Computed values

Formula, Symmetry, Case, expt., Theory, Remark, Result
orthorhombic HfFeZn2Ag2, Imm2, "m/n superlattice, m = 1, n = 1", -, HSE06, -, mean density of states in a window of roughly ±0.4 eV centred on E_F 0.302 states/eV per atom; electron spin polarization in an energy window around E_F -48.55 %; max. atomic spin moment m_s 3.190 μB
cubic LiMgPt6, Fm-3m, -, -, r2SCAN, -, volume 14.8 Å³/atom
tetragonal CaAlNbIr2, I-4m2, -, -, PET-OMat-S (machine-learned potential), without LO-TO splitting, maximum zone-center phonon frequency (no LO-TO splitting) 314 1/cm
tetragonal LaYZr2, P4mm, -, -, r2SCAN, -, bulk modulus B 35.3 GPa
1T-ZrS2, P-3m1, -, -, BLYP, it relaxed far from the starting structure, volume 44.6 Å³/atom
cubic RhAsS, P2_13, -, -, r2SCAN, -, F_vib including zero-point energy at 50 K 46 meV/atom; F_vib including zero-point energy at 100 K 45 meV/atom; F_vib including zero-point energy at 200 K 34 meV/atom; F_vib including zero-point energy at 298 K 14 meV/atom; F_vib including zero-point energy at 600 K -88 meV/atom; F_vib including zero-point energy at 1000 K -281 meV/atom
monoclinic Pd2Au3Sn8, P2/m, -, -, r2SCAN, -, free-carrier plasma frequency 5.17 eV; Fermi velocity v_F (rms) 7.97 ×10⁵ m/s; ρ_0λ product 15.6 ×10⁻¹⁶ Ω m²; plasma frequency along the direction where it is lowest 4.20 eV; maximum plasma frequency 6.16 eV; product of bulk resistivity and mean free path (ρ_0λ) along the optimal axis 11.0 ×10⁻¹⁶ Ω m²
ScRhSi, Pnma, -, -, r2SCAN, -, rms displacement of Sc along the a axis at 298 K 0.075 angstrom; rms vibrational amplitude of Sc in the b direction at 298 K 0.077 angstrom; √⟨u_c²⟩ of Sc at 298 K 0.074 angstrom; rms displacement of Rh along the a axis at 298 K 0.065 angstrom; rms vibrational amplitude of Rh in the b direction at 298 K 0.062 angstrom; √⟨u_c²⟩ of Rh at 298 K 0.066 angstrom
orthorhombic Ba2Mg5Zn5, Pmmm, -, -, r2SCAN, -, superconducting gap Δ 0.10 meV; London penetration depth λ_L 53 nm; coherence length 840 nm; phonon-enhanced Sommerfeld coefficient 22 mJ/(K² mol of formula units); total DOS at the Fermi level (both spins) 0.53 per eV per atom; ω_p 4.5 eV
monoclinic Li3La2PuSe6, C2/m, -, -, r²SCAN+rVV10, -, electron density-of-states effective mass 12 m0; N_C (300 K) 1e+21 cm⁻³; energy difference from the first conduction band to the next with the same spin 0.00 eV; spin splitting between the conduction band edges 0.48 eV; hole effective mass m_h* 41 m0; hole density-of-states effective mass 9.1 m0
orthorhombic TlSmMo2O8, Pbcn, -, -, r2SCAN, -, mean Bader basin volume V_Bader of Tl 30.8 Å³; mean Bader basin volume V_Bader of Sm 14.8 Å³; mean Bader basin volume V_Bader of Mo 10.1 Å³; mean Bader basin volume V_Bader of O 15.7 Å³
HoCu4In, F-43m, -, -, r2SCAN, -, mean atoms-in-molecules (AIM) charge on Ho 1.53 e; mean atoms-in-molecules (AIM) charge on Cu -0.36 e; mean atoms-in-molecules (AIM) charge on In -0.11 e
KCuPdS5, P21/m, -, -, r2SCAN, -, occupation n_3p per S atom 4.4; band center ε_3p − E_VBM of occupied S states -3.98 eV
BaCaTi2N4, P4mm, -, -, r2SCAN, -, wavenumber of the most intense Raman band 816 1/cm; percent area of the most intense Raman band 21; scattering efficiency of the strongest Raman line 1200 ×10⁻⁹ per cm per sr; Raman scattering efficiency integrated over the whole spectrum 5900 ×10⁻⁹ per cm per sr; average electronic dielectric constant 7.64
cubic LiHfIrSi, F-43m, -, -, PBEsol, -, directional harmonic mean hole mass ⟨1/m_h*⟩⁻¹ 0.667 m0; Hill-averaged shear modulus G_H 82.31 GPa; Hill-averaged Young's modulus 213.7 GPa; second-order elastic constant C11 248.2 GPa; second-order elastic constant C12 140.4 GPa
CaMg2Bi2, P-3m1, -, -, HSE06 with spin-orbit coupling, -, difference between the direct and fundamental band gaps (HSE06+SOC) 0.00 eV; SOC-induced band gap narrowing (HSE06) 0.61 eV
Pb(111) on a RhSi(001) substrate, -, -, -, r²SCAN+rVV10, -, ideal work of separation 1.44 J m⁻²; W_ad (capped at 2γ_metal) 0.93 J m⁻²; equilibrium contact angle 0 deg; separation between the metal and substrate slabs 2.26 angstrom
tetragonal Mg5AgSn4, P4/mmm, -, -, r2SCAN, -, bare conduction-electron plasma energy E_p 8.38 eV; lowest unscreened intraband plasma energy over electric-field directions 5.89 eV; energy of the lowest-lying plasmon 12.51 eV; localized surface plasmon resonance quality factor −ε_1/ε_2 at 633 nm 1.4; solar absorptance α_s (opaque) 16 %; daylight transmittance of a 10 nm film 21 %
ScIn(BO3)2, R-3, B vacancy, -, r²SCAN with HSE06 band edges, -, trap level E_t − E_v (−2/−3) 3.19 eV; trap depth E_c − E_t (−2/−3) 2.78 eV
tetragonal LaYSbO2, I4mm, -, -, r2SCAN, -, distance between the nearest yttrium and oxygen atoms 2.24 angstrom; distance between the nearest lanthanum and oxygen atoms 2.35 angstrom; distance between the nearest yttrium and antimony atoms 3.55 angstrom
tetragonal AgCuIn10S16, P-4m2, -, -, r2SCAN, -, E_hull 0.0 meV/atom; cohesion energy 3.52 eV atom⁻¹; crystallographic density D_x 4.82 g/cc
orthorhombic LaWN3, Ama2, -, "LaWN3 (R3c): smallest direct gap = 2.2 eV (powder), band gap = 1.2 eV (powder)", r2SCAN, -, calculated direct gap E_g^dir 1.70 eV; calculated band gap with SOC 1.67 eV
B4NP2As, P3m1, at 2.5 GPa, -, SG4, -, volume 10.4 Å³/atom
rock-salt PbSe, -, interstitial Pb, -, DD-RSH-CAM, further charges may be stable, trap level E_t − E_v (+2/+1) 0.53 eV; trap depth E_c − E_t (+2/+1) 0.00 eV; trap level E_t − E_v (+1/0) 0.53 eV; trap depth E_c − E_t (+1/0) 0.00 eV
tetragonal Pt2Al, I4/mmm, -, -, HSE06, -, calculated energy band gap 0.00 eV
"P-43m Cu3TaSe4(110) on Pa-3 FeS2(100), fit 2", -, -, -, r²SCAN+rVV10 with HSE06 band edges, -, valence band offset ΔE_v (positive if lower in the substrate) 0.895 eV; conduction band offset ΔE_c (positive if lower in the substrate) 1.05 eV
Pt3Ge, Cmcm, -, -, r2SCAN, -, bulk resistivity times mean free path along the axis where the product is largest 22.0 ×10⁻¹⁶ Ω m²
tetragonal HgCd3Te4, I-42m, conduction-band electrons, -, r²SCAN+SOC, "The undoped crystal's own electrons and holes change the coefficient by 10 μV/K or more up to 10¹⁸ per cm³ at 900 K, and the second set's often at heavier doping and lower temperature too. Those values hang on the gap, and on giving electrons and holes the same relaxation time. r2SCAN usually makes a gap too narrow. HSE06 gives these bands a gap of 0.87 eV", absolute Seebeck coefficient S(T = 900 K) at doping level N = 1e+18 cm⁻³ -256 μV/K; absolute Seebeck coefficient S(T = 900 K) at doping level N = 1e+19 cm⁻³ -139 μV/K
Li2CeNpS4, P2/m, -, -, r²SCAN shifted to the HSE06 gap, -, calculated optical absorption onset relative to E_g 0.22 eV; direct absorption onset at α = 10 μm⁻¹ 2.27 eV; absorption coefficient at 589 nm from direct transitions 2.5 per μm; ideal solar cell efficiency for a 0.5 μm thick absorber with direct absorption only 25.1 %
orthorhombic BaAu2GeSe4, I222, -, -, MS-PBEl, doubtful: it includes the strain energy of another functional's geometry, E_form -0.70 eV atom⁻¹
Hf2S3Te, Pm, "sheet, 1 layer", -, HISS+SOC, doubtful: this k-mesh is coarse for a metal, conduction band minimum below the vacuum level 4.81 eV
cubic Ca3CoO, Pm-3m, collinear up-up-down state, -, HSE06, doubtful, energy relative to the state initialized with parallel spins 32.22 meV per Co atom